First-principles data

When KSb (P21/c) is measured, a = 7.156, b = 6.917, c = 13.355 Å (diffraction, on the paper's own axes) and the density is 3.52 g/cm³ (X-ray). At the r2SCAN level, KSb in P21/c shows a lattice constant a of 7.230 Å, a lattice constant b of 6.997 Å, a lattice constant c of 13.48 Å, a density of 3.455 g/cm³, a mean distance to the nearest neighbour of 3.214 Å and a β of the conventional cell of 115.0 °.

According to r2SCAN+D3(BJ), an antimony substitutional on tellurium (Sb_{Te}) (site 3 of 3) in In₄Ga₄Se₅Te₃ in Pm (1-in-6 replacement) (remark: doubtful: the k-mesh, or the interpolation on it, may be too coarse) has a lattice constant a of 7.022 Å, a lattice constant b of 3.957 Å, a lattice constant c of 16.80 Å, a mean distance from the doped site to its 3 nearest neighbours of 2.764 Å and a change in volume per atom of -0.764 %.

At the PBEsol level, TaNb₄N₅ in P6̄m2 shows a lattice constant a of 2.933 Å, a lattice constant c of 14.30 Å, a density of 9.705 g/cm³ and a mean distance to the nearest neighbour of 2.214 Å.

According to r2SCAN, Ti₂Pd₃NiGe₃ in Amm2 ((001) biaxial strain, ε = -1.5%) has a lattice constant a of 3.651 Å, a lattice constant b of 11.12 Å, a lattice constant c of 6.611 Å, a density of 8.557 g/cm³, a mean distance to the nearest neighbour of 2.528 Å and a shortest distance from Ge to its first shell of neighbours of 2.449 Å.

At the r2SCAN level, HfTiAu₂ in P4mm ((001) biaxial strain, ε = -1.5%) shows a lattice constant a of 3.363 Å, a lattice constant c of 6.312 Å, a density of 14.43 g/cm³, a mean distance to the nearest neighbour of 2.774 Å, a shortest distance from Au to its first shell of neighbours of 2.728 Å and a longest distance from Au to its first shell of neighbours of 3.363 Å.

In the lab, Cd12Ge17B8O58 (P-4) shows a = 14.928, c = 4.697 Å (293 K, diffraction). At the RPBE level, Cd₁₂Ge₁₇B₈O₅₈ in P4̄ shows a lattice constant a of 15.331 Å and a lattice constant c of 4.824 Å.

When unstrained Au5Sn (ζ', hcp, R32) is measured, the density is 17.08 g/cm³. When unstrained Au5Sn (R32) is measured, a = 5.092, c = 14.333 Å (diffraction). According to r2SCAN, zeta′-Au₅Sn (+0.75% axial strain in the [0001] direction) has a lattice constant a of 5.116 Å, a lattice constant c of 14.63 Å, a density of 16.58 g/cm³, a mean distance to the nearest neighbour of 2.930 Å, a shortest distance from Sn to its first shell of neighbours of 2.954 Å and a longest distance from Sn to its first shell of neighbours of 2.982 Å.

According to r2SCAN, SrPdSn₃ in Fmm2 has a lattice constant a of 6.821 Å, a lattice constant b of 6.837 Å, a lattice constant c of 11.29 Å, a density of 6.938 g/cm³, a mean distance to the nearest neighbour of 2.827 Å and a mean distance from Pd to its 5 nearest neighbours of 2.668 Å.

When Ag2GeS3 (Cmc21) is measured, a = 11.791, b = 7.079, c = 6.344 Å (diffraction, on the paper's own axes) and the density is 4.82 g/cm³ (orthorhombic, experimental). At the r2SCAN level, Ag₂GeS₃ in Cmc2₁ shows a lattice constant a of 11.80 Å, a lattice constant b of 7.032 Å, a lattice constant c of 6.449 Å, a density of 4.772 g/cm³ and a mean distance to the nearest neighbour of 2.309 Å.

Experiment gives SeO2 (P42/mbc) a = 8.37, c = 5.061 Å (C47 type). At the SCAN level, SeO₂ in P4₂/mbc shows a lattice constant a of 8.388 Å and a lattice constant c of 5.083 Å.

At the r2SCAN level, Ta₃Nb in Cmcm shows a lattice constant a of 6.625 Å, a lattice constant b of 9.330 Å, a lattice constant c of 4.672 Å, a density of 14.62 g/cm³ and a mean distance to the nearest neighbour of 2.845 Å.

At the rVV10 level, Ti3Te5Se in R3 shows a lattice constant a of 6.566 Å, a lattice constant c of 19.67 Å, a density of 5.838 g/cm³ and a mean distance to the nearest neighbour of 2.698 Å.

At the HSE06 level, MgCd4S3Se2 in Cm shows a lattice constant a of 7.289 Å, a lattice constant b of 4.209 Å, a lattice constant c of 17.35 Å, a density of 4.588 g/cm³, a mean distance to the nearest neighbour of 2.558 Å and a mean distance from Se to its 4 nearest neighbours of 2.602 Å.

At the PBEsol level, a slab cut parallel to the (110) plane of Sr₂MgAu (≈8-Å-thick layer, indices in the ordered crystal's lattice basis) shows a lattice constant a of 5.380 Å, a lattice constant b of 8.466 Å, a mean distance to the nearest neighbour of 3.237 Å and a height between the outermost atoms of 5.479 Å.

At the r2SCAN+rVV10 level, C₁₂H₁₂F₁₂ in P1̄ shows a lattice constant a of 6.181 Å, a lattice constant b of 6.469 Å, a lattice constant c of 8.748 Å, a density of 1.956 g/cm³ and a mean distance to the nearest neighbour of 1.210 Å.

In the lab, MoI2 (Cmce) shows a = 15.803, b = 12.562, c = 12.562 Å (diffraction, on the paper's own axes). At the r2SCAN+D4 level, MoI₂ in Cmce shows a lattice constant a of 16.038 Å, a lattice constant b of 12.684 Å and a lattice constant c of 12.678 Å.